Computed values

| crystal | space group | system | functional | atomic volume [Å^3/atom] | experiment |
|---|---|---|---|---|---|
| Al4 B14 Ba6 O33 | P1̄ | - | B3LYP | 13.0 | volume = 12.44 Å³/atom (290 K, diffraction) |
| Ba₂Mg₃Ag intermetallic | R3̄m | - | SevenNet-l3i5 (machine-learned potential) | 31.7 | - |
| Ag6AlSn3 | Cm | - | r2SCAN | 20.3 | - |
| C₂₀H₁₃ClN₂O₃S | P1̄ | - | r2SCAN+rVV10 | 10.4 | - |
| Ni5Ge | C2/m | +2% biaxial strain in the (100) plane | PET-OMat-S (machine-learned potential) | 11.4 | - |
| Al1 O3 Si1 | P3̄1m | - | PBEsol | 10.8 | - |
| Ge1 S3 Sr1 | Pm3̄m | - | r2SCAN | 21.9 | - |
| Y₈Sn₅Bi intermetallic | I4̄ | - | r2SCAN | 28.8 | - |
| magnesium lanthanum titanium oxide (MgLa₂TiO₆) | C2/m | - | MACE-MPA-0 (machine-learned potential) | 12.4 | MgLa2TiO6 (P21/c): volume = 12.10 Å³/atom (diffraction) |
| NiAs-type scandium monotelluride | P6₃/mmc | -1.5% uniaxial strain parallel to [112̄0] | LDA | 23.8 | - |
| F9 Se2 Tl1 | P1̄ | - | r2SCAN+rVV10 | 15.2 | - |
| Hg2SnSiAs4 | I-4 | - | r2SCAN+rVV10 | 25.9 | - |
| CuPt-ordered InAs₀.₅P₀.₅ | R3m | - | HSE06 | 27.1 | - |
| barium lanthanum hafnium oxide (Ba₂LaHfO₆) | C2/m | - | HSE06 | 16.7 | - |
| LaMnNi₂ intermetallic | Pmmn | - | r2SCAN | 17.8 | - |
| V₁₁Rh intermetallic | Immm | - | r2SCAN | 13.2 | - |